DFT results

Compound	Symmetry	observed	Functional	Remark	Result
trigonal Cl₉Mn₂Rb₃Sn	#164	-	HSE	-	sizes of the largest moments within atomic spheres (Mn) 4.45 μB
cubic CrF₃	#227	CrF3 (rhombohedral VF3 type, R-3c): ordered moment 3 μB (for Cr, neutron diffraction)	HSE	-	sizes of the largest moments within atomic spheres (Cr) 2.43 μB
Cs3PCl7	P4/mbm	-	HSE	-	sizes of the largest moments within atomic spheres (P) 0.21 μB; sizes of the largest moments within atomic spheres (Cl) 0.10 μB
ErMnO3	Pnma	ErMnO3 (hexagonal YMnO3 type, P63cm): ordered moment 3.5 μB (for Mn, neutron diffraction)	HSE	4f moments left out	sizes of the largest moments within atomic spheres (Mn) 3.32 μB
monoclinic O₂₄P₅W₄	#9	-	HSE	-	sizes of the largest moments within atomic spheres (W) 0.33 μB
tetragonal MgMn₅O₈	#119	-	HSE	-	sizes of the largest moments within atomic spheres (Mn) 4.04 μB
tetragonal F₃KMn	#140	F3KMn (Pnma): ordered moment 4.8 μB (for Mn, give or take 0.2, at 10 K, by neutron diffraction, on a powder)	HSE	-	sizes of the largest moments within atomic spheres (Mn) 4.25 μB
triclinic F₅SVZn	#2	-	HSE	-	sizes of the largest moments within atomic spheres (V) 1.51 μB; sizes of the largest moments within atomic spheres (S) 0.23 μB
CaBiTeO6	P-31c	-	HSE	-	sizes of the largest moments within atomic spheres (Bi) 0.14 μB; sizes of the largest moments within atomic spheres (O) 0.13 μB
cubic InSe₈Ta₄	#216	-	HSE	-	sizes of the largest moments within atomic spheres (Ta) 0.14 μB
monoclinic CrF₅Mo	#14	-	HSE	-	sizes of the largest moments within atomic spheres (Cr) 3.08 μB; sizes of the largest moments within atomic spheres (Mo) 1.68 μB
trigonal F₆MoNaZn	#163	-	HSE	-	sizes of the largest moments within atomic spheres (Mo) 1.76 μB
monoclinic AcCe₅N₆	#12	-	HSE	-	sizes of the largest moments within atomic spheres (Ce) 0.89 μB
trigonal Cl₉Cu₂Rb₃Sr	#164	-	HSE	-	sizes of the largest moments within atomic spheres (Cu) 0.71 μB
monoclinic Cu₂MoO₇Se	#14	-	HSE	-	sizes of the largest moments within atomic spheres (Cu) 0.77 μB
tetragonal MnMoO₆Sr₂	#87	MnMoO6Sr2 (P21/c): ordered moment 4.17 μB (for Mn, 1.8 K, neutron powder diffraction)	HSE	-	sizes of the largest moments within atomic spheres (Mn) 4.16 μB
tetragonal Br₅Cs₂INb	#107	-	HSE	-	sizes of the largest moments within atomic spheres (Nb) 0.70 μB
monoclinic MgNi₂O₄	#8	-	HSE	-	sizes of the largest moments within atomic spheres (Ni) 1.70 μB; sizes of the largest moments within atomic spheres (O) 0.17 μB
triclinic Cl₁₈HLi₆Zr₆	#1	-	HSE	-	sizes of the largest moments within atomic spheres (Zr) 0.16 μB
monoclinic MnNa₂O₄Zn	#10	-	HSE	-	sizes of the largest moments within atomic spheres (Mn) 2.71 μB
YbBrCl2	C2/m	-	HSE	-	sizes of the largest moments within atomic spheres (Yb) 0.98 μB
cubic BaFeLaO₆Ti	#216	-	HSE	-	sizes of the largest moments within atomic spheres (Fe) 4.03 μB
orthorhombic CoO₆V₂	#38	CoO6V2 (C2/m): ordered moment 4.77 μB (for Co, 4 K, neutron powder diffraction)	HSE	-	sizes of the largest moments within atomic spheres (Co) 2.56 μB
trigonal BaO₆TaU	#163	-	HSE	-	sizes of the largest moments within atomic spheres (U) 0.89 μB